| compound | symmetry | case | theory | remark | result | experiment |
|---|---|---|---|---|---|---|
| TeZn | - | shear strain of +3% between the [001] and [110] directions | PBEsol+U | without LO-TO splitting | highest zone-center phonon 184 cm-1 | unstrained TeZn (zinc blende, F-43m): highest zone-centre phonon 177 cm⁻¹ (single crystal, 300 K, off-resonance Raman) |
| rhombohedral In7P5Sb2 | R3m, no. 160 | - | HISS | - | calculated band gap 0.39 eV | - |
| Y3Mg3Pd2Cu | P-62m | - | r2SCAN | - | states at the Fermi level 0.77 per eV per atom | - |
| N2S3Cl2 | P21 | - | HSE06 | - | calculated least direct gap 2.62 eV; calculated band gap with spin-orbit coupling 2.31 eV | - |
| chalcopyrite BeGeN2 | - | nitrogen vacancy defect, in equilibrium with the host's decomposition products | r2SCAN with HSE06 band edges | - | formation energy with Fermi level in mid gap 1.93 eV | - |
| monoclinic Hf3Pd2Pt | P21/m, no. 11 | - | r2SCAN | - | plasma frequency 2.60 eV; rms Fermi velocity 2.77 ×10⁵ m/s; resistivity times mean free path 22.4 ×10⁻¹⁶ Ω m²; lowest plasma frequency 2.44 eV; highest plasma frequency 2.68 eV; resistivity times mean free path along best axis 21.1 ×10⁻¹⁶ Ω m² | - |
| Zr0.81Y0.19O1.033N0.581 glass | - | - | r2SCAN with HSE06's shift | a learned potential made the glass | calculated Tauc gap 3.265 eV; refractive index at 633 nm 2.442 | - |
| monoclinic Ag5Ba2CeS6 | C2/m, no. 12 | - | r2SCAN | - | site moments (Ce) 1.00 μB | - |